Calculated properties

| formula | space group | system | functional | remark | result | measured |
|---|---|---|---|---|---|---|
| YPt3P | I4mm | - | r2SCAN | - | average interband ε₂ between 800 and 2500 nm 32 | - |
| MgLaAg2Al | I-4m2 | - | HSE06 | - | average volume per atom 22.9 Å3/atom | - |
| CsCuHfTeSe2 | P21/m | - | r²SCAN+rVV10 | - | principal EFG component Vzz at the Te site 11.3 ×10²¹ V/m²; ηQ(Te) 0.84 | - |
| ScCu4Cd | F-43m | - | LDA | - | calculated bandgap energy 0.00 eV | - |
| L10 iron platinum | P4/mmm | +3% uniaxial strain along [100] | HSE12s | without LO-TO splitting | maximum zone-center phonon frequency (no LO-TO splitting) 212 cm^-1 | - |
| tetragonal NbAs(001) on a hexagonal SrIn2P2(0001) substrate | - | - | r²SCAN+rVV10 | - | shortest nearest-neighbor distance across the interface 2.88 Å | - |
| Sr19In8N7 | Fm-3m | - | r²SCAN+rVV10 | - | principal EFG component Vzz at the In site 3.63 ×10²¹ V/m²; ηQ(In) 0.00; modulus of the indium nuclear quadrupole coupling e²Qq/h 67.8 MHz; highest nuclear quadrupole resonance frequency of indium 11.3 MHz | - |
| c-BN(110) on a rhombohedral Ba3W2O9(01-12) substrate | - | - | r²SCAN+rVV10 | - | separation work 0.88 J/m^2; shortest nearest-neighbor distance across the interface 1.52 Å; interfacial dipole 1.72 eV | - |
| Ti3Co2Zn | P4/mmm | - | r2SCAN | - | elastic stiffness constant C11 238 GPa; elastic stiffness constant C12 96.3 GPa; elastic stiffness constant C13 110 GPa; elastic stiffness constant C33 204 GPa; elastic stiffness constant C44 96.8 GPa; elastic stiffness constant C66 87.9 GPa | - |
| NaMgInCl6 | P-31c | - | r²SCAN+rVV10 | - | conduction-band density-of-states effective mass 0.79 m_e; Nc at 300 K 1.8e+19 cm⁻³; energy of the next conduction band above the lowest one 0.15 eV; effective mass (holes) 5.6 m_e; hole density-of-states effective mass 15 m_e; 300 K effective density of valence-band states NV 1.4e+21 cm⁻³ | - |
| Mn2PtS6 | C2/m | - | r²SCAN+rVV10 and HSE06 | - | highest LO frequency of the IR-active modes 377 cm^-1 | - |
| Rh2TeSCl2 | Cm | - | r²SCAN+rVV10 shifted to the HSE06 gap | - | n(589 nm) at 45° from the a axis 3.27; nb(589 nm) 3.73; refractive index n for 589 nm light polarised at 19° to the c axis 4.01 | - |
| SrAu2O4 | I41/a | at 600 K | r2SCAN | - | κL along a in a single 100 nm grain 4.4 W/(m K); grain-interior phonon thermal conductivity parallel to b at 100 nm grain size 4.4 W/(m K); grain-interior phonon thermal conductivity parallel to c at 100 nm grain size 5.5 W/(m K) | - |
| Ba2ZnO3 | C2/c | barium 3d5/2 core state | HSE06 | - | binding energy with respect to the top of the valence band 773.58 eV | - |
| LaAc2NpO8 | P2/m | - | r2SCAN | - | oxygen 2p occupation number per atom 4.6; oxygen 2p band centre (filled states only, valence band top at zero) -1.98 eV | - |
| CrMnFe2 | Immm | - | r2SCAN | - | formation enthalpy 0.05 eV atom⁻¹ | - |
| bcc W(110) on a tetragonal Pb2ZrTiO6(110) [perovskite (100)] substrate | - | - | r²SCAN+rVV10 | - | shortest nearest-neighbor distance across the interface 2.00 Å; interfacial dipole 1.64 eV | - |
| TiFeRh2 | P4/mmm | - | r2SCAN | - | Ti 3d projected DOS at the Fermi level (states/eV per Ti atom) 0.77; Fe 3d projected DOS at the Fermi level (states/eV per Fe atom) 1.25; Rh 4d projected DOS at the Fermi level (states/eV per Rh atom) 0.36 | - |
| Na3Ni2RuO6 | C2/m | - | r²SCAN+U | - | E_hull 0.0 meV/atom; density ρ 5.06 g/cm³ | - |
| MgHgTe2 | Pmn21 | -0.75% uniaxial strain along [010] | PBEsol | - | CBM effective mass 0.07 m_e | - |
| Co2ZnSn | Fm-3m | - | r2SCAN | - | real part of the dielectric constant at a wavelength of 633 nm 2.5; Im(ε) at 633 nm 16 | - |
| CaRu2S5O | Cm | - | r2SCAN | - | density of states N(E) averaged over approximately EF ± 0.2 eV 0.380 states/eV per atom | - |
| Sn4Se3Te | Cmmm | -1.2% biaxial strain in the (010) plane | r2SCAN | - | total energy per atom referenced to zero strain 3.745 meV/atom; avg. in-plane stress (+ = tension) -1.786 GPa | - |
| germanium(IV) oxide | Pna21 | - | HSE06 | - | ε_inf 2.59; n 1.61; optical anisotropy Δn 0.008; reflectivity below the band gap 0.054; electronic polarizability 3.82 Å³ per formula unit | GeO2 (P42/mnm): electronic permittivity = 4.4 (along c); GeO2 (amorphous): refractive index = 1.61 (at 587.1 nm); GeO2 (hexagonal, P3121): size of the birefringence = 0.04 |